formula  space group  case  functional  result  experimental value
CdP2  Pna21, no. 33  at 1 GPa  DFT-HSE06  a-axis length 9.900 angstrom; unit-cell parameter b 5.408 angstrom; c-axis length 5.169 angstrom; mass density 4.184 g/cm^3; average nearest-neighbor distance 2.287 angstrom; minimum first-shell coordination distance d_min of P 2.158 angstrom  CdP2 (Pna21): a = 9.9, b = 5.408, c = 5.171 Å (diffraction, on the paper's own axes); CdP2 (α, Pna21) at ambient pressure: density = 4.19 g/cm³ (single crystal, directly measured density)
Sn2Al2AgLiSe8  Imm2, no. 44  +0.5% uniaxial strain along [001]  DFT-r2SCAN  a-axis length 7.632 angstrom; unit-cell parameter b 7.897 angstrom; c-axis length 11.00 angstrom; mass density 5.200 g/cm^3; average nearest-neighbor distance 2.580 angstrom; minimum first-shell coordination distance d_min of Ag 2.553 angstrom  -
alpha-TeO2  -  substitutional cobalt on the tellurium site (CoTe), 1 in 8  DFT-r2SCAN  a-axis length 4.794 angstrom; c-axis length 7.706 angstrom; average bond length at the dopant site (4 nearest neighbors) 1.795 angstrom; relative variation of the volume per atom -2.240 %  -
Ge2As2Te5  P-3m1, no. 164  -2.25% uniaxial strain along [11-20]  r²SCAN+rVV10  a-axis length 4.104 angstrom; c-axis length 17.02 angstrom; mass density 6.332 g/cm^3; average nearest-neighbor distance 2.866 angstrom; minimum first-shell coordination distance d_min of As 2.802 angstrom; maximum distance from As to its first-shell neighbors 3.013 angstrom  unstrained Ge2As2Te5 (trigonal, P-3m1): a = 4.084, c = 17.01 Å, density = 6.3 g/cm³ (X-ray density)
Ir2LaB2N  I4/mmm, no. 139  +1.6% uniaxial strain along [001]  DFT-r2SCAN  a-axis length 3.873 angstrom; c-axis length 10.29 angstrom; mass density 12.02 g/cm^3; average nearest-neighbor distance 1.942 angstrom; minimum first-shell coordination distance d_min of N 1.492 angstrom; maximum distance from N to its first-shell neighbors 1.492 angstrom  -
Ir3Ti  R-3m, no. 166  -  DFT-r2SCAN  a-axis length 5.455 angstrom; c-axis length 6.682 angstrom; mass density 18.07 g/cm^3; average nearest-neighbor distance 2.727 angstrom; mean interatomic distance between titanium and its 12 nearest neighbouring atoms 2.728 angstrom  -
In6NSb2PAs2  Cm, no. 8  +2.4% biaxial strain in the (001) plane  DFT-r2SCAN  a-axis length 16.33 angstrom; unit-cell parameter b 4.344 angstrom; c-axis length 9.879 angstrom; mass density 5.562 g/cm^3; average nearest-neighbor distance 2.530 angstrom; minimum first-shell coordination distance d_min of Sb 2.756 angstrom  -
InHf4PC2  P-6m2, no. 187  -  DFT-r2SCAN  a-axis length 3.367 angstrom; c-axis length 13.37 angstrom; mass density 11.18 g/cm^3; average nearest-neighbor distance 2.441 angstrom  -
Mg2Cd3Se3Te2  R3m  -2.4% uniaxial strain along [0001]  DFT-HSE06  a-axis length 4.454 angstrom; c-axis length 52.73 angstrom; mass density 4.828 g/cm^3; average nearest-neighbor distance 2.648 angstrom; minimum first-shell coordination distance d_min of Te 2.744 angstrom; maximum distance from Te to its first-shell neighbors 2.811 angstrom  -
L21 InAu2Zr  -  -  DFT-r2SCAN  a-axis length 6.770 angstrom; mass density 12.84 g/cm^3; average nearest-neighbor distance 2.932 angstrom  a = 6.73 Å (diffraction)
monoclinic TaBiBa2O6  -  -1% uniaxial strain along [100]  DFT-PBEsol  a-axis length 10.29 angstrom; unit-cell parameter b 6.020 angstrom; c-axis length 6.078 angstrom; mass density 8.164 g/cm^3; average nearest-neighbor distance 2.160 angstrom; minimum first-shell coordination distance d_min of O 1.992 angstrom  -
AgAsSe2  R-3m  -  rVV10  a-axis length 3.974 angstrom; c-axis length 19.825 angstrom  a = 3.915, c = 20.376 Å (diffraction)